[r2SCAN meta-GGA] Nb4Fe2Ge (Cmmm): formation energy = -0.2 eV per atom
[r2SCAN meta-GGA] GdNiC2 (Amm2): formation energy = -0.4 eV per atom
[r2SCAN meta-GGA] Sc13Co2 (P-1): formation energy = 0.0 eV per atom
[r2SCAN meta-GGA] double perovskite Ba2MgOsO6: formation energy = -2.5 eV per atom
[HSE06 hybrid DFT] Sr2In6Ge (P-3m1): formation energy = -0.3 eV per atom
[DFT (PBEsol)] Zn3Ga2Ge3N8 (P-4): formation energy = -0.3 eV per atom
[r2SCAN meta-GGA] LiTaO3 (lithium metatantalate) (P213): formation energy = -2.9 eV per atom; vs observed: LiTaO3 (rhombohedral, R3c): formation enthalpy = -1416 kJ/mol (powder, 298 K, oxide melt solution calorimetry with thermochemical cycle)
[HSE06 hybrid DFT] BaNaMg2In2 (P-3m1): formation energy = -0.2 eV per atom
[r2SCAN meta-GGA] MoCrSi4 (Cmmm): formation energy = -0.3 eV per atom
[PET-OMAD-S (machine-learned potential)] In3GaNAs3 (Cm): formation energy = 0.0 eV per atom
[HSE06 hybrid DFT] YTiN2 (R-3m): formation energy = -1.7 eV per atom
[r2SCAN meta-GGA] GeNb2O6 (Cc), non-spin-polarized: formation energy = -2.5 eV per atom
[r2SCAN meta-GGA] YPd3Sb2 (C2/m): formation energy = -0.8 eV per atom
[PET-MAD-S 1.6 (machine-learned potential)] NbWMoSi6 (Fmm2): formation energy = -0.4 eV per atom
[optB88-vdW] HgPb3S3Se (Pmmm) (remark: doubtful: it includes the strain energy of another functional's geometry): formation energy = -0.5 eV per atom
[DFT (PBEsol)] LiKSTe4 (I-4) (remark: doubtful: it relaxed to a cell whose proportions differ from the given one's by over 8%): formation energy = -0.1 eV per atom
[r2SCAN+rVV10] YScTe3 (P21/m): formation energy = -1.5 eV per atom
[r2SCAN meta-GGA] LiMg2OsH7 (P63/mmc): formation energy = -0.4 eV per atom
[r2SCAN+U] Bi2MnGaO6 (P1): formation energy = -1.7 eV per atom
[r2SCAN meta-GGA] Y6AuSe5 (C2/m): formation energy = -1.9 eV per atom
[r2SCAN meta-GGA] Co5CuGe3 (P63/mcm): formation energy = 0.0 eV per atom
[r2SCAN+U] Rb2NpW3O12 (R-3m): formation energy = -2.5 eV per atom
[r2SCAN meta-GGA] Y2SiB3 (Fmmm): formation energy = -0.7 eV per atom
[GAM] Cs2CuAuCl6 (I4/mmm): formation energy = -1.1 eV per atom
[r2SCAN meta-GGA] Ir2O3 (diiridium trioxide) (P21/c): formation energy = -0.8 eV per atom
[HSE06+D3(BJ)] Mo2W2S5Te3 (P3m1): formation energy = -0.7 eV per atom